orthorhombic WTeO₆ (Imma) by G0W0 from HSE06 -> minimum direct G0W0 band gap (HSE06 starting point) 4.93 eV, E_g^dir − E_g (HSE06+G0W0) 0.37 eV
monoclinic BiAlS₃ (P2₁/m) by G0W0 from HSE06 -> minimum direct G0W0 band gap (HSE06 starting point) 2.34 eV, E_g^dir − E_g (HSE06+G0W0) 0.07 eV
orthorhombic Ca₅Al₂Sb₆ (Pbam) by G0W0 from HSE06 -> minimum direct G0W0 band gap (HSE06 starting point) 0.90 eV, E_g^dir − E_g (HSE06+G0W0) 0.00 eV [observed: band gap = 0.5 eV]
orthorhombic copper germanium sulphide (Cmc2₁), start: HSE06 by G0W0 from HSE06 -> minimum direct G0W0 band gap (HSE06 starting point) 1.46 eV, E_g^dir − E_g (HSE06+G0W0) 0.00 eV [observed: Cu2GeS3 (Cc): band gap = 1.59 eV (exciton photoluminescence)]